We ran r2SCAN+D3 on chalcopyrite zinc tin phosphide and found that its a is 5.623 Å and its c is 11.263 Å. Experiment gives ZnSnP2 (I-42d) a = 5.65, c = 11.3 Å.
We ran r2SCAN meta-GGA on Zr$_{2}$NiP [P2$_{1}$/m, No. 11] (remark: metallic, and in good metals electrons carry most of the heat) and found that its electronic heat conductivity λ$_{e}$ at 300 K by the Wiedemann–Franz–Lorenz law is 17 W/m-K, its bulk-to-shear modulus ratio is 1.78, its longitudinal sound velocity is 6.47 km s⁻¹, its shear wave velocity is 3.67 km s⁻¹, its average speed of sound is 4.08 km s⁻¹, its θ$_{Debye}$ is 475 K and its minimum lattice contribution to the thermal conductivity is 1.2 W/m-K.
When CrFe$_{2}$B$_{4}$ [Immm, No. 71] is calculated with r2SCAN with spin–orbit coupling, the Cr orbital moment for magnetization along the b axis is 0.000 Bohr magnetons.
We ran r2SCAN meta-GGA on La$_{2}$MgRh$_{3}$Sn$_{4}$ [P$\bar{4}$m2, No. 115] and found that its volume-specific absorption cross-section σ$_{abs}$/V of a small sphere in H₂O (400–700 nm) is 22 μm²/μm³ and its volume-specific absorption cross-section σ$_{abs}$/V of a small sphere in H₂O (700–1350 nm) is 7.9 μm²/μm³.
We ran r2SCAN0 on Na$_{2}$Ti$_{3}$O$_{7}$ (sodium trititanate) [P2$_{1}$/m, No. 11] and found that its computed VBM–CBM gap is 6.01 eV. In experiments on it, the optical gap is 3.7 eV (pristine, undoped, UV-vis diffuse reflectance).
We ran r2SCAN meta-GGA on CaCu$_{2}$Ge$_{2}$ [I4/mmm, No. 139] and found that its average on-site harmonic force constant for calcium is 71 N/m, its average on-site harmonic force constant for copper is 82 N/m and its average on-site harmonic force constant for germanium is 136 N/m.
We ran HSE06 hybrid DFT on NiSi (nickel monosilicide) [Pmmn, No. 59] and found that its mean density of states in a window of roughly ±0.4 eV centred on E$_{F}$ is 0.204 states/eV per atom.
We ran r2SCAN meta-GGA on AgAu3Zn8 [Fmmm] and found that its unscreened Drude plasma energy is 7.84 eV, its smallest principal Drude plasma energy ħω_p is 6.90 eV, its lowest plasmon energy is 8.05 eV, its negative of the ratio of the real to the imaginary part of the permittivity at 633 nm is 1.3, its solar absorptance α$_{s}$ (opaque) is 20 % and its visible light transmission (VLT) through a 10 nm film is 28 %.
We ran GGA-PBEsol on Zr2AuAl [I4/mmm] and found that its atomic volume is 18.7 Å^3/atom.
We ran r2SCAN+U+rVV10 on TlCrBrCl$_{2}$ [P4/mmm, No. 123] and found that its Cr magnetic moment is 3.53 Bohr magnetons.
We ran r2SCAN+rVV10 on Ag$_{3}$PSe$_{4}$ [I$\bar{4}$2m, No. 121] and found that its hole eff. mass (ab plane) is 0.71 m_0 and its m$_{h}$* (∥ c) is 1.8 m_0.
We ran HSE06 hybrid DFT on GdMnFeO$_{5}$ [Pbam, No. 55] and found that its computed VBM–CBM gap is 2.38 eV.
When Ca0.5Pb0.5ZrO3/SrZrO3 on Ca0.5Pb0.5ZrO3(001) is calculated with a dielectric-dependent hybrid with spin–orbit coupling, the band offset VBM(Ca$_{0.5}$Pb$_{0.5}$ZrO$_{3}$) − VBM(SrZrO$_{3}$) is 1.494 eV, the computed band gap E$_{g}$ of Ca$_{0.5}$Pb$_{0.5}$ZrO$_{3}$ is 4.344 eV and the computed band gap E$_{g}$ of SrZrO$_{3}$ is 5.912 eV.
When the (010) C$_{12}$H$_{8}$N$_{4}$S$_{4}$Zn surface [C2/c, No. 15] (terminated by 2 S (out of C$_{2}$H$_{2}$S$_{2}$) over 2 C (out of C$_{2}$H$_{2}$), 2 N (out of ZnN$_{2}$), 2 S, Zn (out of ZnN$_{2}$), 2 H, 2 H (out of C$_{2}$H$_{2}$), 2 C, 2 C, 2 N, 2 C, C$_{2}$H$_{2}$ (out of C$_{2}$H$_{2}$S$_{2}$) and 2 H) is calculated with r2SCAN+rVV10, the computed E$_{g}$(surface) is 2.19 eV.
We ran GGA-PBEsol on CoNi$_{3}$Cu$_{2}$Sn$_{2}$ [Fmmm, No. 69] and found that its softest optical mode frequency at q = 0 (negative if unstable) is 73.75 cm^-1.
When YV6S8 [P1] is calculated with r2SCAN meta-GGA, the volumetric mass density is 3.96 g/cm3, the energy relative to competing phases is 165 meV atom⁻¹, the cohesive energy (E$_{coh}$) is 5.05 eV atom⁻¹ and the DOS at E$_{F}$ is 0.21 per eV per atom.